intermetallic Co13Ir2 in P-1, no. 2, species: O2 / r2SCAN / negative of the reaction energy for O2 uptake 4.78 eV per molecule / first-step O2 uptake by mass 24.1 %
ScMnRh2 in Fm-3m / r2SCAN / Sc 3d orbital occupancy per atom 1.8 / mean energy of the filled scandium 3d states measured from the Fermi level -2.56 eV / Mn 3d orbital occupancy per atom 5.5 / mean energy of the filled manganese 3d states measured from the Fermi level -2.68 eV / Rh 4d orbital occupancy per atom 8.5 / mean energy of the filled rhodium 4d states measured from the Fermi level -2.41 eV
indium phosphide (001)–aluminum interface / r2SCAN with HSE06 band edges (remark: this method failed a lab check: a barrier's change between two contacts on one III–V crystal; this method failed a lab check: a barrier's change between two nitrides or other such compounds on Si or Ge) / n-type Schottky barrier height 0.230 eV / p-type Schottky barrier height 1.11 eV; vs experimental value: Al on InP: Schottky barrier for electrons = 0.5 eV (300 K, n-type; average where reported values spread), Schottky barrier for holes = 0.89 eV ((100) face, 300 K, p-type, chemically etched surface, ideality factor 1.30, I-V)
indium gallium arsenide In4GaAs5 in I-4, no. 82 / PBEsol (remark: without LO-TO splitting) / highest-frequency Γ mode without LO–TO splitting 240 1/cm; vs experimental value: In0.8Ga0.2As (alloy, F-43m): highest zone-centre phonon = 250 cm⁻¹ (far-infrared reflectivity)
Cu2Ga2Te3S in C2, F on S's site / HSE06 / charge-state transition level (1+/1−) referenced to the VBM 0.71 eV / charge-state transition level (1+/1−) under the CBM 0.77 eV
half-Heusler MnIrSb / r2SCAN / Mn-site μ_spin magnitude (incl. SOC) 3.79 μB / Ir-site μ_spin magnitude (incl. SOC) 0.17 μB / spin contribution to the total magnetic moment with SOC 3.43 μB per formula unit
MgCu5 in R32 / r2SCAN / unit-cell parameter a 4.505 Å / unit cell dimension c 12.69 Å
film of cubic lanthanum dihydride (110) on hexagonal Zr5Ge3(10-10), fit 2 / r2SCAN+rVV10 / work of separation W_sep 2.14 J/m2 / shortest distance across the interface 2.09 Å / ΔΦ (LaH2 relative to Zr5Ge3) -1.86 eV
rubidium lanthanum molybdenum oxide Rb5LaMo4O16 in P2/m, no. 10 / r2SCAN shifted to the HSE06 gap / threshold energy for direct absorption of 1 per micrometer 5.56 eV / calculated absorption edge offset above E_g 0.15 eV / threshold energy for direct absorption of 10 per micrometer 5.89 eV / direct contribution to the absorption coefficient at 589 nm 0.00 per μm / ideal solar conversion efficiency of a 0.5 micron thick PV cell without phonon-assisted absorption 0.0 %
Y3ONS2 in C2/m, no. 12, Y-site Zr, 4i site at (0.39, 0, 0.06) / r2SCAN with HSE06 band edges (remark: further charges may be stable) / donor ionization energy (1+/0) 0.07 eV
MgMn3I8 in R-3m / r2SCAN+U+rVV10 / electron effective mass 1.40 m_e
sodium bismuth tin oxide NaBiSn2O6 in Imm2, no. 44 / SCAN+rVV10 / E_form -1.73 eV/atom
intermetallic Y2Ir3Al5 in Cmc21, no. 36 / r2SCAN / mean atoms-in-molecules (AIM) charge on Y 1.68 e / mean atoms-in-molecules (AIM) charge on Ir -3.78 e / mean atoms-in-molecules (AIM) charge on Al 1.59 e
AgCu2PSe4 in I-42m, no. 121 / r2SCAN / energy offset between the first and second valence bands 0.05 eV
zinc indium tin oxide ZnIn2SnO6 in R-3, no. 148 / PBEsol / lowest zone-centre optic mode frequency (negative when imaginary) 103.8 1/cm
intermetallic Sr2Pt3Zn4In in C222, no. 21 / BEEF-vdW / average DOS within approximately ±0.4 eV of the Fermi level 0.400 states/eV per atom
intermetallic Cu3Au7 in C2/m, no. 12 / r2SCAN / theoretical density 16.46 g cm⁻³ / energy relative to the most stable decomposition products 19 meV per atom / E_coh per atom 3.59 eV/atom / density of states at the Fermi level 0.27 per eV per atom
film of cubic PaAs(100) on hexagonal tungsten carbide (10-10) / r2SCAN+rVV10 / work of separation W_sep 3.29 J/m2 / shortest distance across the interface 2.62 Å / ΔΦ (PaAs relative to WC) -2.18 eV
strontium magnesium nickel oxide SrMg14NiO16 in Pmmm, no. 47 / r2SCAN+U shifted to the HSE06 gap / zero-frequency electronic refractive index 1.73 / high-frequency relative permittivity 3.00 / refractive index at 589 nm 1.75 / Δn (long-wavelength limit) 0.022 / birefringence (λ = 589 nm) 0.025 / V-number 56
bismuth gallium oxide Bi25GaO39 in P1, no. 1 / r2SCAN / elastic constant C45 -10.4 GPa / elastic constant C46 0.1 GPa / elastic constant C56 -1.1 GPa
tin(IV) oxide (SnO2) in I4/m, no. 87, in the unit cell of PbO2 / r2SCAN / lowest zone-centre optic mode frequency (negative when imaginary) 77.16 1/cm
Sc4GaGeO in Cmcm, no. 63 / r2SCAN / ρλ product along the least favorable axis 56.4 ×10⁻¹⁶ Ω m² / current spin polarisation P 32 %
intermetallic Y4NiPd3 in Pm, no. 6 / r2SCAN / N_4d(E_F) of Y in states/(eV·Y atom) 0.87 / N_3d(E_F) of Ni in states/(eV·Ni atom) 0.30 / N_4d(E_F) of Pd in states/(eV·Pd atom) 0.10
intermetallic Ti2Pd2Pt5 in C2/m, no. 12 / r2SCAN / shortest Ti–Pt distance 2.67 Å / shortest Ti–Pd distance 2.71 Å / closest Pt–Pt contact distance 2.73 Å
C9H14CuF3O3S in P-1, no. 2 / r2SCAN+rVV10 / elastic constant C11 18.9 GPa / elastic constant C12 8.5 GPa / elastic constant C13 8.0 GPa / elastic constant C22 18.6 GPa / elastic constant C23 12.7 GPa / elastic constant C33 29.1 GPa
aluminum carbide Al2C in R-3m, no. 166 / r2SCAN / E_form -0.03 eV/atom
half-Heusler HfIrSb / r2SCAN / n-type DOS effective mass 0.24 m_e / effective DOS N_c (T = 300 K) 2.9e+18 per cm³ / gap to the next-higher conduction band 1.65 eV / hole effective mass m_h* 0.50 m_e / m_dh* 2.0 m_e / N_v at room temperature 6.8e+19 per cm³
tantalum tungsten telluride TaWTe4 in Cm, no. 8 / r2SCAN+rVV10 / density of states at the Fermi level with spin-orbit coupling 0.37 per eV per atom
potassium palladium arsenide K2PdAs2 in Cmcm, no. 63 / r2SCAN+rVV10 / E above hull 0.0 meV per atom / E_coh per atom 3.09 eV/atom / theoretical density 4.05 g cm⁻³
CsLaSSe in R3m, no. 160 / HSE06 / E_form -2.04 eV/atom
magnesium silver germanide MgAg2Ge in P4/mmm, no. 123 / r2SCAN / plasma frequency 7.47 eV / v_F,rms 11.5 ×10⁵ m/s / product of resistivity and mean free path 10.4 ×10⁻¹⁶ Ω m² / minimum plasma energy ħω_p 7.35 eV / max. plasma freq. 7.72 eV / resistivity–mean free path product along the best axis 9.98 ×10⁻¹⁶ Ω m²
neodymium ruthenium germanide NdRu2Ge2 in I4/mmm, no. 139 / r2SCAN / ρλ product along the least favorable axis 20.5 ×10⁻¹⁶ Ω m²